First-principles data

1. PtCu6Zn (P4/mmm, #123): PBEsol lowest optical phonon at the zone centre (negative if imaginary) 98.05 cm⁻¹, resistivity from phonons at 300 K (in the basal plane) 5.144 μΩ cm, resistivity from phonons at 300 K (along c) 4.225 μΩ cm, electron-phonon coupling constant λ 0.150, electrons' mean free path at 300 K 24.14 nm
2. CaV4O9 (P4/n, #85): r2SCAN+U quadrupole coupling size (V) 8.70 MHz, highest NQR line (V) 1.80 MHz
3. Fe5N (P2/m, #10): r2SCAN formation energy -0.05 eV per atom
4. W3S7 (P1, #1): r2SCAN+rVV10 theoretical least direct gap 1.49 eV
5. Cu2CdSnTeSe3 (Cm): r2SCAN+rVV10 rms displacement at 298 K (Se, a) 0.114 Å, rms displacement at 298 K (Se, b) 0.117 Å, rms displacement at 298 K (Se, c) 0.112 Å
6. Sr4CuZnW2O12 (P4/m): HSE06 sizes of the largest moments within atomic spheres (Cu) 0.80 μB
7. HoH3 (P-3c1, #165), electrons: HSE06 Seebeck coefficient at 300 K (doping 1e+18 per cm³) -343 μV/K, Seebeck coefficient at 300 K (doping 1e+19 per cm³) -189 μV/K, Seebeck coefficient at 300 K (doping 1e+20 per cm³) -56 μV/K
8. Y2MgCu2 (Immm): r2SCAN plasma frequency 4.35 eV, rms Fermi velocity 5.00 ×10⁵ m/s, resistivity times mean free path 13.9 ×10⁻¹⁶ Ω m², lowest plasma frequency 3.04 eV, highest plasma frequency 4.98 eV, resistivity times mean free path along best axis 11.2 ×10⁻¹⁶ Ω m²
9. Pmmn TaNi3(100) on C2/m HgCdO2(11-1): r2SCAN+rVV10 (remark: this method failed a lab check: work of separation) work of separation 3.12 J/m²
10. CoSi2 (I4/mcm, #140), 6 GPa: LDA lowest optical phonon at the zone centre (negative if imaginary) 184.1 cm⁻¹
11. La2Mg4NiRh (Amm2, #38): r2SCAN nearest neighbours (La–Rh) 2.70 Å, nearest neighbours (Mg–Ni) 2.75 Å, nearest neighbours (Mg–Rh) 2.76 Å, nearest neighbours (La–Ni) 2.78 Å
12. RbSbS2 (P-1, #2): r2SCAN+rVV10 volume 29.3 Å³ per atom; vs experiment: RbSbS2 (P1): volume 29.52 Å³/atom (diffraction)
13. Cu2CdGeSe2S2 (Fmm2, #42): HSE06 with spin–orbit coupling undoped carriers of each sign (600 K) 1.9e+14 per cm³, undoped carriers of each sign (900 K) 2e+16 per cm³
14. YMnW2O8 (P1, #1): r2SCAN+U energy above hull 70 meV/atom, density 7.05 g/cm³
15. VSi2 on Si(110), with segregated Ga: r2SCAN with HSE06 band edges (remark: this method failed its lab check) electron barrier 0.72 eV, hole barrier 0.40 eV
16. V6Zn2C (P-62m, #189): r2SCAN formation energy -0.17 eV per atom